Simulation summary

We ran DFT-r2SCAN on Cu1 Ge1 Sc2 [P21/m] and found that its E_hull is 67 meV atom⁻¹, its cohesive energy is 4.58 eV per atom, its electronic DOS g(EF) is 0.60 per eV per atom, its bare Sommerfeld coefficient is 5.68 mJ/(mol K²) and its volumetric mass density is 5.10 g cm⁻³. We ran DFT-r2SCAN on Ag1 Ge3 Sr2 [Fmmm] and found that its E_hull is 0.0 meV atom⁻¹, its cohesive energy is 3.62 eV per atom, its electronic DOS g(EF) is 0.14 per eV per atom, its bare Sommerfeld coefficient is 1.98 mJ/(mol K²) and its volumetric mass density is 5.49 g cm⁻³. When Sc3CuSi3 [C2/m] is calculated with DFT-r2SCAN, the E_hull is 13 meV atom⁻¹, the cohesive energy is 5.07 eV per atom, the electronic DOS g(EF) is 0.45 per eV per atom, the bare Sommerfeld coefficient is 7.35 mJ/(mol K²) and the volumetric mass density is 3.95 g cm⁻³. When anti-Th3P4-type La4Sb3 is calculated with r2SCAN+rVV10, the E_hull is 0.0 meV atom⁻¹, the cohesive energy is 4.95 eV per atom, the electronic DOS g(EF) is 1.14 per eV per atom, the bare Sommerfeld coefficient is 18.76 mJ/(mol K²), the volumetric mass density is 6.75 g cm⁻³ and the formation enthalpy with spin-orbit coupling is -1.341 eV per atom. Experimentally, La4Sb3 (I-43d) has a formation enthalpy of -832.1 kJ/mol (300 K, direct-reaction isoperibol calorimetry). When Cu2 Ga1 Y1 Zn1 [Imm2] is calculated with DFT-r2SCAN, the E_hull is 84 meV atom⁻¹, the cohesive energy is 3.58 eV per atom, the electronic DOS g(EF) is 0.54 per eV per atom, the bare Sommerfeld coefficient is 6.35 mJ/(mol K²) and the volumetric mass density is 6.94 g cm⁻³. When In3 Mg1 Rh1 [Cmcm] is calculated with DFT-r2SCAN, the E_hull is 126 meV atom⁻¹, the cohesive energy is 3.11 eV per atom, the electronic DOS g(EF) is 0.37 per eV per atom, the bare Sommerfeld coefficient is 4.30 mJ/(mol K²) and the volumetric mass density is 7.42 g cm⁻³. When Nb5Se8 [C2/m] is calculated with r2SCAN+rVV10, the E_hull is 36 meV atom⁻¹, the cohesive energy is 5.28 eV per atom, the electronic DOS g(EF) is 0.28 per eV per atom, the bare Sommerfeld coefficient is 8.6 mJ/(mol K²) and the volumetric mass density is 6.73 g cm⁻³. When Ag1 Au6 [R-3] is calculated with DFT-r2SCAN, the E_hull is 30 meV atom⁻¹, the cohesive energy is 3.35 eV per atom, the electronic DOS g(EF) is 0.27 per eV per atom, the bare Sommerfeld coefficient is 4.41 mJ/(mol K²), the volumetric mass density is 17.39 g cm⁻³ and the formation enthalpy with spin-orbit coupling is -0.004 eV per atom.